Laboratory data

[measured] CuTb3GeSe7 (hexagonal, P63, Z = 2): unit cell volume = 554 Å³
[measured] PtPb (P63/mmc, Z = 2, powder X-ray diffraction): unit cell volume = 86 Å³
[measured] Zn6Sb5 (R-3c, hexagonal axes, 66 atoms per cell, diffraction): unit cell volume = 1610 Å³
[measured] Rb2Mo9S11 (R-3c, hexagonal axes, Z = 6, 293 K, diffraction): unit cell volume = 2720 Å³
[measured] SrMgH4 (Cmc21, 24 atoms per cell, 295 K, neutron powder diffraction): unit cell volume = 303 Å³
[measured] Zn (hcp, P63/mmc, 2 atoms per cell, 298 K): unit cell volume = 30 Å³
[measured] TlBa2Ca2Cu3O9 (P4/mmm, Z = 1): unit cell volume = 236 Å³
[measured] Gd2CoGa8 (Ho2CoGa8 type, P4/mmm, Z = 1): unit cell volume = 202 Å³
[measured] CaSeO4 (tetragonal, I41/a, Z = 4): unit cell volume = 297 Å³
[measured] LiCa2Si3 (Pnnm, Z = 4, diffraction): unit cell volume = 518 Å³
[measured] TiO2 (rutile, P42/mnm, 6 atoms per cell, powder, 300 K, experiment): unit cell volume = 62 Å³
[measured] GaH14C4N (Pnma, 80 atoms per cell, 220 K, diffraction): unit cell volume = 782 Å³
[measured] C11H8O3 (C2/c, Z = 4, 291 K, diffraction): unit cell volume = 900 Å³
[measured] GdRu2 (MgZn2 type, P63/mmc, Z = 4): unit cell volume = 214 Å³
[measured] PdGeF6 (LiSbF6 type, R-3, hexagonal axes, 24 atoms per cell): unit cell volume = 308 Å³
[measured] V2P4S13 (P-1, 38 atoms per cell, diffraction): unit cell volume = 879 Å³